Computed values

Li3Al2 (R-3m) by HSE06 => atomic volume 16.1 Å³ per atom
NaLi2AsBr6 (R-3) by B1WC => atomic volume 26.8 Å³ per atom
RuMo5Al2 (P-4m2) by r2SCAN+D3(BJ)+SOC => atomic volume 14.7 Å³ per atom
Zr3C (R3m) by r2SCAN => atomic volume 19.1 Å³ per atom
Lu6Ni2Sn (Immm) by PBEsol => atomic volume 22.6 Å³ per atom; vs measured: volume = 22.88 Å³/atom (diffraction)
LiAu(IO3)4 (P-1) by r2SCAN+rVV10 => atomic volume 14.7 Å³ per atom
Cu6Au5Si (Immm) by r2SCAN => atomic volume 14.2 Å³ per atom
CaScO(BO3) (Pnma) by r2SCAN => atomic volume 11.5 Å³ per atom; vs measured: volume = 11.65 Å³/atom (296 K, diffraction)
CoFeSb4O12 (Cmmm) by r2SCAN+U => atomic volume 11.4 Å³ per atom
CaScSn6 (P4/mmm) by r2SCAN => atomic volume 25.4 Å³ per atom
tellurite (tellurium dioxide) by HSE06+D3 => atomic volume 15.0 Å³ per atom; vs measured: volume = 15.36 Å³/atom (diffraction)
K2NaAl3Sn15 (P1) by r2SCAN+rVV10 => atomic volume 32.1 Å³ per atom
Li3TbBi2S6 (C2/m) by r2SCAN => atomic volume 21.2 Å³ per atom
Ba2SbAs2 (P4/mbm) by r2SCAN+rVV10 => atomic volume 30.7 Å³ per atom
Tl2Sr2US6 (C2/m) by r2SCAN+rVV10 => atomic volume 29.5 Å³ per atom
BaSrInAsO6 (F-43m) by r2SCAN => atomic volume 12.7 Å³ per atom